With r²SCAN, we obtain for Ca2TiO4 (space group Fddd) an average frequency weighted by the Ca partial VDOS of 216 cm-1, an average frequency weighted by the Ti partial VDOS of 384 cm-1 and an average frequency weighted by the O partial VDOS of 404 cm-1.
With r2SCAN+U and HSE06, we obtain for rhombohedral NiSn(BO3)2 (space group R-3, rhombohedral) a low-frequency dielectric constant of 8.0.
Calculations on Ba6SnNb4O18 (space group R-3m) (at 300 K) with r²SCAN yield a lattice thermal conductivity along the a axis within a single 100 nm grain of 2.6 W m-1 K-1, a single-grain lattice thermal conductivity κl (b axis, 100 nm grain) of 2.6 W m-1 K-1 and a κL ∥ c (within one 100 nm grain) of 1.6 W m-1 K-1.
Calculations on In4As3Sb (space group R3m) with PET-OMAD-S (machine-learned potential) yield a cell volume per atom of 29.8 Å3/atom.
With GGA-PBEsol, we obtain for triclinic Mg4Cd2TeSe5 (space group P1, triclinic) (-2% [001] uniaxial strain) a lowest ω_opt(Γ) (< 0 if imaginary) of 37.12 cm-1, a mean high-frequency relative permittivity of 5.703 and an isotropically averaged refractive index n(λ → ∞) of 2.388.
Calculations on Cu_i in tetragonal Cu2HgO4 (space group I4_1/a, tetragonal) with r2SCAN with HSE06 band edges (remark: further charges may be stable) yield a ZPL energy for hole capture by the +1 charge state of 0.88 eV, a lattice relaxation energy for hole capture by the +1 charge state of 0.29 eV, a peak emission energy Eem for hole capture at charge +1 (if radiative) of 0.59 eV and a full width at half maximum of the emission band at 300 K for hole capture at charge +1 of 0.29 eV.
With HSE06 with spin-orbit coupling, we obtain for monoclinic InSe a HSE06 direct–fundamental gap difference including SOC of 0.29 eV and a HSE06 band gap reduction due to spin-orbit coupling of 0.01 eV.
With r²SCAN, we obtain for Sc12InAl3 (space group P4/mmm) a length of lattice vector a of 4.454 Å and a lattice parameter c of 17.80 Å.
With r²SCAN, we obtain for monoclinic Hf2IrGe (10-1) (space group P2_1/m, monoclinic) a surface formation energy of 1.62 J/m^2.
Calculations on tetragonal Ba2SrCaAg (space group P4/mmm, tetragonal) with r²SCAN yield a heat of formation of -0.06 eV/atom.
Calculations on HgScAu2Si2 (space group P-6m2) (+4.5% biaxial strain in the (0001) plane, other dimensions held) with HSE yield a lowest ω_opt(Γ) (< 0 if imaginary) of 31.17 cm-1.
Calculations on a thin (110)-oriented layer of Al2PAs (approximately 8 Å thick, with Sb on the outermost As sites) with GGA-PBEsol yield a VBM depth below vacuum of 5.34 eV.
Calculations on orthorhombic Ca5Al2P6 (space group Pbam, orthorhombic) with HSE06 with spin–orbit coupling yield a ratio of electrical conductivity to relaxation time at 600 K without doping of 0.00011 ×10¹⁸ per Ω m s and a ratio of electrical conductivity to relaxation time at 900 K without doping of 0.0082 ×10¹⁸ per Ω m s.
With r²SCAN, we obtain for Sc2InGe (space group P21/m) an ε′(633 nm) of 7.9 and an imaginary part of the relative permittivity at 633 nm of 16.
With sX-LDA, we obtain for GeSbSe3 (space group R-3) (-0.5% uniaxial strain along [1-100]) a calculated smallest direct gap of 0.383 eV.
Calculations on orthorhombic MnGaAl3 (space group Imma, orthorhombic) (spin-paired calculation) with SOGGA yield a cell volume per atom of 15.0 Å3/atom.
Calculations on electrons in Ag2P2O5F2 (space group C2/c) with HSE06 with spin–orbit coupling yield a peak relaxation-time-normalized power factor at 300 K of 2.9 ×10¹⁰ W/(m K² s), a peak relaxation-time-normalized power factor at 600 K of 8.3 ×10¹⁰ W/(m K² s) and a peak relaxation-time-normalized power factor at 900 K of 15 ×10¹⁰ W/(m K² s).
Calculations on La2PtCu (space group Amm2) with r²SCAN yield a cell volume per atom of 25.3 Å3/atom.
Calculations on the H_i–V_W pair in 2H-WSe2 with r²SCAN yield a (+/0) CTL above the VBM of -0.15 eV, a (0/−) CTL above the VBM of 0.21 eV and a (−/2−) CTL above the VBM of 0.79 eV.
With r2SCAN+U, we obtain for Na2NiAlF7 (space group Imma) an energy separation to the next valence band of the same spin of 0.16 eV.
With r²SCAN, we obtain for trigonal Ni2ZnGe2 (space group P-3m1, trigonal) an ε″ (interband, 3 eV) of 11 and an ε″ (interband, 5 eV) of 15.
Calculations on tetragonal Sc4SbTe3 (space group I4/mmm, tetragonal) with r2SCAN+rVV10 yield a cell volume per atom of 25.2 Å3/atom.
With r²SCAN, we obtain for NiSb2 on SiGe(110) an interface energy of 0.41 J/m^2.
With r²SCAN, we obtain for trigonal LaPtSbO6 (space group P-31c, trigonal) a ΔE relative to the P312 configuration of -0.104 meV/atom.
Calculations on rhombohedral LaYGeSe (space group R3m, rhombohedral) with LAK (remark: doubtful: it includes the strain energy of another functional's geometry) yield a heat of formation of -1.53 eV/atom.
Calculations on cubic NbCu5 (space group F-43m, cubic) (at 6 gigapascals) with PBEsol+DMFT yield a maximum PM-phase persistent d-shell moment of 0.163 Bohr magnetons, a maximum instantaneous local moment of a d shell of 1.818 Bohr magnetons and a mass enhancement factor of 1.088.
With GGA-PBEsol, we obtain for Hf substituting for Nb (14-fold site) in Ta2Nb2W7Mo (space group P3m1) (1 in 6) a substitutional energy of 0.38 eV.
Calculations on monoclinic Sr2PtZn2 (space group C2/m, monoclinic) with r²SCAN yield a K0 of 41 GPa.
Calculations on orthorhombic AuIn2 (space group Pnma, orthorhombic) (-2% equibiaxial strain in (001)) with r²SCAN yield a cell volume per atom of 22.3 Å3/atom. Experiment gives unstrained AuIn2 (Fm-3m) a volume of 22.91 Å³/atom (diffraction).
With DFT-LDA, we obtain for 1T-TiS2 (space group P-3m1, trigonal) (under +3.6% shear between [1-100] and [11-20]) a lowest ω_opt(Γ) (< 0 if imaginary) of 178.3 cm-1.
With HSE06 with spin–orbit coupling, we obtain for electrons in PbIF (space group P4/nmm) a thermopower at 300 K for a doping level of 1e+18 cm⁻³ of -383 μV/K, a thermopower at 300 K for a doping level of 1e+19 cm⁻³ of -194 μV/K and a thermopower at 300 K for a doping level of 1e+20 cm⁻³ of -60 μV/K.
Calculations on cubic TiMnFeAl (space group F-43m, cubic) (double counting: fixed, bands: r2scan, kelvin: 600) with r2SCAN+DMFT at 600 K with a fixed double counting yield a proportion of states on the magnetic ions at the poorer edge of the DMFT band gap, defined as 0 if the gap is absent or set by a broad band of 0.00 %.